Calculated properties

1. Na3GaBr4 in Cmmm: r2SCAN+rVV10 energy above the convex hull 65 meV atom⁻¹, cohesive energy (E_coh) 3.00 eV atom⁻¹, crystallographic density Dx 3.53 g/cm^3
2. InAs2Se6 in C2/c: r2SCAN+rVV10 energy above the convex hull 109 meV atom⁻¹, cohesive energy (E_coh) 2.93 eV atom⁻¹, crystallographic density Dx 4.45 g/cm^3
3. K2ZnSiO4 in Pca21: r2SCAN meta-GGA energy above the convex hull 0.0 meV atom⁻¹, cohesive energy (E_coh) 4.74 eV atom⁻¹, crystallographic density Dx 3.41 g/cm^3
4. Ag2InGaTe4 in I-42m: r2SCAN+rVV10 energy above the convex hull 18 meV atom⁻¹, cohesive energy (E_coh) 3.05 eV atom⁻¹, crystallographic density Dx 5.96 g/cm^3, energy of formation including the spin-orbit interaction -0.289 eV atom⁻¹
5. Na2NpO3 in C2/m: r2SCAN+U energy above the convex hull 0.0 meV atom⁻¹, crystallographic density Dx 6.44 g/cm^3
6. TiCl3 in C2/c: r2SCAN+U+rVV10 energy above the convex hull 0.0 meV atom⁻¹, crystallographic density Dx 2.66 g/cm^3; vs measured: TiCl3 (α, R-3): density 2.71 g/cm³ (X-ray diffraction)
7. Ba2CuHgO4 in P4/mmm: r2SCAN+U energy above the convex hull 0.0 meV atom⁻¹, crystallographic density Dx 6.85 g/cm^3, energy of formation including the spin-orbit interaction -1.899 eV atom⁻¹
8. CePd2Al in Pnma: r2SCAN meta-GGA (remark: One compound that might be among its lowest competing phases, CePdAl (from the Materials Project, space group Pmmn, with 42 atoms in its primitive cell), went uncalculated, so the energy above the hull may be too low) energy above the convex hull 0.0 meV atom⁻¹
9. RbAgRhF6 in P312: r2SCAN meta-GGA energy above the convex hull 34 meV atom⁻¹, cohesive energy (E_coh) 3.56 eV atom⁻¹, crystallographic density Dx 4.00 g/cm^3
10. (NH4)3KCu2Cl8·4H2O in P-4: r2SCAN+rVV10 energy above the convex hull 0.0 meV atom⁻¹, cohesive energy (E_coh) 3.35 eV atom⁻¹, crystallographic density Dx 2.18 g/cm^3
11. K2ScUTe4 in P2/m: r2SCAN+rVV10 energy above the convex hull 17 meV atom⁻¹, cohesive energy (E_coh) 4.11 eV atom⁻¹, crystallographic density Dx 5.23 g/cm^3, energy of formation including the spin-orbit interaction -1.330 eV atom⁻¹
12. MnSnGe2Br8 in P-1: r2SCAN+U+rVV10 energy above the convex hull 50 meV atom⁻¹, crystallographic density Dx 4.33 g/cm^3, energy of formation including the spin-orbit interaction -0.749 eV atom⁻¹
13. Mg(NH3)2Cl2 in C2/m: r2SCAN+rVV10 energy above the convex hull 0.0 meV atom⁻¹, cohesive energy (E_coh) 3.52 eV atom⁻¹, crystallographic density Dx 1.78 g/cm^3
14. BiCu6O8 in Fm-3m: r2SCAN meta-GGA energy above the convex hull 67 meV atom⁻¹, cohesive energy (E_coh) 4.01 eV atom⁻¹, crystallographic density Dx 5.93 g/cm^3, energy of formation including the spin-orbit interaction -0.749 eV atom⁻¹
15. RaCdP2O7 in P-1: r2SCAN meta-GGA energy above the convex hull 0.0 meV atom⁻¹, cohesive energy (E_coh) 5.22 eV atom⁻¹, crystallographic density Dx 5.48 g/cm^3, energy of formation including the spin-orbit interaction -2.563 eV atom⁻¹
16. RbK2GdCr2O8 in C2: r2SCAN+U energy above the convex hull 73 meV atom⁻¹, crystallographic density Dx 3.96 g/cm^3